Computed values

r2SCAN+rVV10 with HSE06 band edges run on monolayer PbI2 on Sb(01-12) (remark: this method failed a lab check: a barrier's change between two contacts, against spectra) finished: ΦBp = 2.608 eV
r2SCAN meta-GGA run on Ga1 Mg2 Sr1 (#63) finished: density of electronic states at εF = 0.48 per eV per atom
r2SCAN meta-GGA run on SrCaSn2O6 (Pmc21) finished: formation energy relative to the convex hull = 11 meV/atom, energy of cohesion = 5.22 eV/atom, ρ = 5.96 g/cm3, formation energy E_f calculated with spin–orbit coupling (SOC) = -2.475 eV/atom
PBEsol+DMFT at 600 K, paramagnetic run on Fe1 O4 Sr2 (#139), double counting: following, bands: pbesol, kelvin: 600 finished: Eg (DMFT, paramagnetic) = 0.0 eV, largest long-lived local moment along one axis in paramagnetic DMFT = 3.74 μ_B, max. local √⟨m_z²⟩ (DMFT) = 3.902 μ_B
HSE06 hybrid DFT run on Mo6 Ta1 Ti2 (0 1 0) surface (#12), 6.6 Å slab finished: theoretical Eg = 0.00 eV
r2SCAN+U run on Fe2 O5 Ti1 (#2) finished: cell volume per atom = 10.5 Å^3/atom; vs experimental value: Fe2 O5 Ti1 (C2/c): volume 10.43 Å³/atom (diffraction)
DFT (PBEsol) run on Ge1 Ta1 Ti2 (#225) finished: near-Fermi-level density of states (DOS, window half-width ≈ 0.2 eV) = 0.702 states/eV per atom, mean Fermi speed = 3.538 10⁵ m/s, Hill-averaged shear modulus GH = 56.79 GPa, Hill Young's modulus EH = 152.3 GPa, C11 = 200.0 GPa, C12 = 139.3 GPa
r2SCAN meta-GGA run on Rh3 V2 (#71), under 12 GPa pressure finished: longest V bond length in the first coordination shell = 2.877 Å, ΔV/V0 = -4.233 %
r2SCAN with HSE06 band edges run on C2 N2 S2 Sr1 (#15), N_{i} finished: number of unpaired spins in charge state 0 = 1, number of unpaired spins in charge state -1 = 0.00, number of unpaired spins in charge state -2 = 1, number of unpaired spins in charge state -3 = 0.00
r2SCAN meta-GGA run on Si→P substitution at the Pt2Si(001)/Si(001) junction interface, 1.69×10¹⁴ cm⁻² (remark: the Fermi level reaches a band edge; an idealized interface; this method failed its lab check) finished: n-type SBH = -0.02 eV, Schottky barrier height for holes = 0.80 eV
r2SCAN meta-GGA run on Be1 S2 Zn1 (#115) finished: formation energy relative to the convex hull = 32 meV/atom, energy of cohesion = 3.86 eV/atom, ρ = 3.40 g/cm3
r2SCAN meta-GGA run on β-MoB (Cmcm), at 300 K finished: median mean free path Λ of thermal energy carriers = 89 nm, median group velocity of heat-carrying phonons = 4.0 km s⁻¹, median heat-carrier lifetime = 23 ps
r2SCAN+U run on neltnerite (CaMn6SiO12) finished: effective density of states in the valence band at 300 K = 8.5e+19 per cm³, separation of the two highest valence bands in the VBM spin channel = 0.00 eV, separation of the valence-band edges of the two spin channels = 1.22 eV
r2SCAN meta-GGA run on B1 Ni6 Y2 (#225) finished: reflection dip wavelength λ_dip = 400 nm, reflectivity at the bottom of the spectral dip = 47 %
r2SCAN+rVV10 run on half-Heusler TaRuSb finished: shear modulus G = 79 GPa, elastic modulus (E) = 209 GPa
r2SCAN+U run on Cl6 Li1 Pu1 Tl1 (#163) finished: n(Tl 6s) per atom summed over filled states = 2.0, barycentre of the filled part of the Tl 6s band referenced to the valence band edge Ev = -2.67 eV, n(Tl 6p) per atom summed over filled states = 0.6, n(Pu 6d) per atom summed over filled states = 2.2, n(Pu 5f) per atom summed over filled states = 4.8, barycentre of the filled part of the Pu 5f band referenced to the valence band edge Ev = -1.79 eV